| Formula | Symmetry | Case | measured | Functional | Remark | Result |
|---|---|---|---|---|---|---|
| monoclinic ZnC₄N₂H₄I₂ | No. 11 | - | - | r2SCAN + SOC | - | Seebeck coefficient S (undoped, DOS scattering, 900 K) -228 μV/K |
| WCl6 | R-3 | at 2 GPa | WCl6 (R-3) at ambient pressure: volume = 25.50 Å³/atom (diffraction) | PET-OMAD-S+D3(BJ) (machine-learned potential) | - | V/N 21 Å³/atom |
| monoclinic CsAuSeS₂ | No. 15 | - | - | r2SCAN+rVV10 | - | distance to the convex hull 7 meV atom⁻¹; energy of cohesion 3.26 eV atom⁻¹; calculated density 5.41 g cm⁻³; formation energy with SOC -0.565 eV atom⁻¹ |
| orthorhombic ScSe₅ | No. 63 | - | - | r2SCAN+D4 | - | enthalpy of formation -0.7 eV atom⁻¹ |
| t-hafnium oxide | - | Eu replacing Hf, at the defect's most favorable μ limit | - | r2SCAN with HSE06 band edges | further charges may be stable | E_f(q = +3, EF = E_VBM) 1.97 eV; E_f(q = +2, EF = E_VBM) 2.67 eV; E_f(q = +1, EF = E_VBM) 2.59 eV; E_f(q = -1, EF = E_VBM) 2.96 eV; E_f(q = -2, EF = E_VBM) 7.11 eV; E_f(q = -3, EF = E_VBM) 12.88 eV |
| olivine-type Mg₂GeS₄ | - | antisite S on the Ge sublattice, at the defect's most favorable μ limit | - | r2SCAN with HSE06 band edges | - | energy of defect formation with the Fermi level at the gap centre 2.17 eV |
| orthorhombic GeSnS₂ | No. 38 | - | - | r2SCAN meta-GGA | doubtful: it includes the strain energy of another functional's geometry | enthalpy of formation -0.3 eV atom⁻¹ |
| hexagonal CaNiAl₉ | No. 194 | - | - | r2SCAN meta-GGA | - | vib. free energy (50 K) 42 meV atom⁻¹; vib. free energy (100 K) 40 meV atom⁻¹; vib. free energy (200 K) 27 meV atom⁻¹; vib. free energy (298 K) 5 meV atom⁻¹; vib. free energy (600 K) -105 meV atom⁻¹; vib. free energy (1000 K) -309 meV atom⁻¹ |
| Hf4C3 | R-3m | - | - | r2SCAN meta-GGA | - | Hf RMS displacement per axis at 298 K 0.052 Å; C RMS displacement per axis at 298 K 0.062 Å |
| hexagonal Cr₂AlB₆ | No. 191 | - | - | r2SCAN meta-GGA | - | enthalpy of formation -0.2 eV atom⁻¹ |
| a-Si-Al-Ti-Na-O (cation ratio Si:Al:Ti:Na = 36:31:17:16) | - | - | - | r2SCAN+rVV10 | a learned potential made the glass | mass density (ρ) 2.684 g cm⁻³; E-modulus 71.835 GPa; average number of nearest neighbors per cation 4.483; mean bond length ⟨d⟩ 1.893 Å; formation energy relative to the pure elements -3.023 eV atom⁻¹ |
| monoclinic AgPd₂Te₂ | No. 12 | - | - | r2SCAN meta-GGA | - | unscreened plasma energy of the conduction electrons 5.24 eV; smallest eigenvalue of the unscreened plasma frequency tensor 5.02 eV; energy of the lowest-lying plasmon 12.20 eV; plasmonic quality factor −ε1/ε2 at 633 nm 0.99; opaque-surface solar absorptance α_sol 38 %; T_vis of a 10 nm film 61 % |
| tetragonal ZnGaAlTe₄ | No. 82 | - | - | r2SCAN and r2SCAN+rVV10 | - | maximum Pockels coefficient r_max 5.11 pm/V; maximum electro-optic figure of merit n³r 122 pm/V; maximum n³r/ε with ε along the applied field 11.4 pm/V |
| monoclinic Sr₂SnGeTe₄ | No. 10 | - | - | HSE06 hybrid DFT | - | calculated VBM–CBM gap 1.7 eV |
| sodalite-type tetracalcium trialuminate(211) | - | - | - | r2SCAN meta-GGA | may be polar | surface energy per unit area 1.8 J m-2 |
| anatase (titanium dioxide) | - | Mg replacing Ti adjacent to Mg replacing Ti | - | r2SCAN meta-GGA | - | metastable E(-2/-3) - E_VBM 0.78 eV; metastable E(-3/-4) - E_VBM 0.49 eV |
| Hf₄TiSSe₉ | - | isolated sheet | - | PBEsol+SOC | - | conduction band minimum below the vacuum level 5.2 eV |
| Cd2GeAs4 | Pnma | - | - | r2SCAN meta-GGA | - | vib. free energy (50 K) 26 meV atom⁻¹; vib. free energy (100 K) 21 meV atom⁻¹; vib. free energy (200 K) -3 meV atom⁻¹; vib. free energy (298 K) -37 meV atom⁻¹; vib. free energy (600 K) -186 meV atom⁻¹; vib. free energy (1000 K) -444 meV atom⁻¹ |
| orthorhombic VPd₂Au | No. 63 | - | - | r2SCAN meta-GGA | - | maximum spin moment within an atomic sphere 2.05 μ_B |
| hexagonal Sr₃Yb₂As₃ | No. 193 | - | - | r2SCAN+rVV10 | - | rigidity modulus 30 GPa; E-modulus 73 GPa |
| ZrVMo | Imma | - | - | r2SCAN meta-GGA | - | partial DOS of Zr 4d states at EF per eV and Zr atom 0.79; partial DOS of V 3d states at EF per eV and V atom 1.16; partial DOS of Mo 4d states at EF per eV and Mo atom 0.42 |
| wurtzite zinc telluride | - | (101̄0)-plane biaxial strain: +2.4%, cell clamped out of plane | - | DFT (PBEsol) | - | lowest q = 0 optical phonon frequency ν_opt (minus sign if imaginary) 42.87 cm-1 |
| cubic NdCu₄Au | No. 216 | - | - | r2SCAN meta-GGA | - | principal EFG component Vzz at the Nd site 0.00 ×10²¹ V/m²; principal EFG component Vzz at the Cu site -3.79 ×10²¹ V/m²; asymmetry parameter of the electric field gradient at Cu 0.00; unsigned quadrupole coupling constant (QCC) of Cu 20.2 MHz; highest nuclear quadrupole resonance frequency of copper 10.1 MHz; principal EFG component Vzz at the Au site 0.00 ×10²¹ V/m² |
| orthorhombic HfNb₂CN₂ | No. 71 | constrained to the HfZr₂CN₂ lattice | - | HSE06 hybrid DFT | - | density of states within about 0.2 eV of the Fermi energy 0.249 states/eV per atom |